We ran DFT (PBEsol) on TaB$_{2}$ [P6$_{3}$/mmc, no. 194] and found that its bulk modulus is 297 GPa. In the lab, TaB2 (AlB2-type hexagonal, P6/mmm) shows a bulk modulus of 336.3 GPa (powder, equation of state from high-pressure X-ray diffraction).
We ran r2SCAN meta-GGA on Mg$_{2}$IrPt [P4/mmm, no. 123] and found that its bulk modulus is 147 GPa.
We ran r2SCAN meta-GGA on Ni$_{4}$Cu$_{4}$Ga [I4/mmm, no. 139] and found that its bulk modulus is 180 GPa.
We ran r2SCAN meta-GGA on Li$_{5}$NbO$_{5}$ [C2/m, no. 12] and found that its bulk modulus is 108 GPa.
We ran r2SCAN meta-GGA on yavapaiite-type BaHf(PO$_{4}$)$_{2}$ and found that its bulk modulus is 63 GPa.
When Mg1 S1 Se1 Te2 Tl2 [No. 1] is calculated with DFT (PBEsol), the bulk modulus is 25 GPa.
We ran r2SCAN meta-GGA on KAl(NH$_{2}$)$_{4}$ [C222$_{1}$, no. 20] and found that its bulk modulus is 17 GPa.
When C$_{6}$H$_{11}$N$_{7}$O$_{4}$ [P$\bar{1}$, no. 2] is calculated with r2SCAN+rVV10, the bulk modulus is 27 GPa.
When ordered RuGe$_{0.125}$Si$_{0.875}$ [Pm$\bar{3}$m, no. 221] is calculated with r2SCAN meta-GGA, the bulk modulus is 275 GPa.
We ran PET-OMat-S (machine-learned potential) on Au6AgSn8 [R-3] and found that its bulk modulus is 62 GPa.
When BaIn$_{2}$As$_{2}$ [R$\bar{3}$m, no. 166] is calculated with r2SCAN+rVV10, the bulk modulus is 50 GPa.
We ran r2SCAN+rVV10 on B2BiAs [P-4m2] and found that its bulk modulus is 108 GPa.
We ran r2SCAN meta-GGA on NiRhGe$_{4}$ [P4/mmm, no. 123] and found that its bulk modulus is 130 GPa.
When Cs4RbBr5 [Immm] is calculated with r2SCAN+rVV10, the bulk modulus is 14 GPa.
When B$_{2}$O$_{3}$ [Ia$\bar{3}$, no. 206] is calculated with r2SCAN meta-GGA, the bulk modulus is 3 GPa. When B2O3 (amorphous) is measured, the bulk modulus is 12.1 GPa (293 K).
We ran r2SCAN meta-GGA on NiZnP$_{2}$ [P$\bar{3}$m1, no. 164] and found that its bulk modulus is 122 GPa.
We ran PET-MAD-S 1.6 (machine-learned potential) on La$_{2}$NSeF [C2/m, no. 12] and found that its bulk modulus is 62 GPa.
When V$_{7}$Cu [I4/mmm, no. 139] is calculated with MACE-MPA-0 (machine-learned potential), the bulk modulus is 158 GPa.
We ran PET-OMat-S (machine-learned potential) on TaW$_{2}$MoSi$_{8}$ [Cmmm, no. 65] and found that its bulk modulus is 202 GPa.
We ran r2SCAN meta-GGA on V$_{2}$SiO$_{7}$ [Pa$\bar{3}$, no. 205] and found that its bulk modulus is 70 GPa.
When In$_{2}$Ti$_{3}$S$_{8}$ [C2/m, no. 12] is calculated with r2SCAN meta-GGA, the bulk modulus is 69 GPa.
We ran r2SCAN meta-GGA on Li3LuN2 [Ia-3] and found that its bulk modulus is 92 GPa.
When MgZr$_{3}$O [Pm$\bar{3}$m, no. 221] is calculated with HSE06 hybrid DFT, the bulk modulus is 126 GPa.
We ran r2SCAN meta-GGA on SrLaSn$_{2}$SiP$_{3}$S$_{12}$ [P1, no. 1] and found that its bulk modulus is 29 GPa.
When EuAu$_{2}$ [Imma, no. 74] is calculated with r2SCAN meta-GGA, the bulk modulus is 71 GPa.
We ran HSE06 hybrid DFT on Hf$_{3}$Ru$_{2}$Au [P4/mmm, no. 123] and found that its bulk modulus is 184 GPa.
We ran r2SCAN meta-GGA on Zr$_{3}$Ta$_{4}$ [I4/mmm, no. 139] and found that its bulk modulus is 131 GPa.
When ordered Ta$_{1.5}$Nb$_{1.5}$Ir [R32, no. 155] is calculated with DFT (PBEsol), the bulk modulus is 250 GPa.
We ran r2SCAN+rVV10 on Cs$_{3}$SbS$_{3}$ [P2$_{1}$3, no. 198] and found that its bulk modulus is 15 GPa.
We ran r2SCAN meta-GGA on Y$_{4}$Pd$_{12}$In [Im$\bar{3}$m, no. 229] and found that its bulk modulus is 134 GPa.
When Sr$_{4}$P$_{2}$Te [Fd$\bar{3}$m, no. 227] is calculated with r2SCAN+rVV10, the bulk modulus is 33 GPa.
When CaLa$_{3}$Te$_{4}$ [Cmmm, no. 65] is calculated with r2SCAN+rVV10, the bulk modulus is 55 GPa.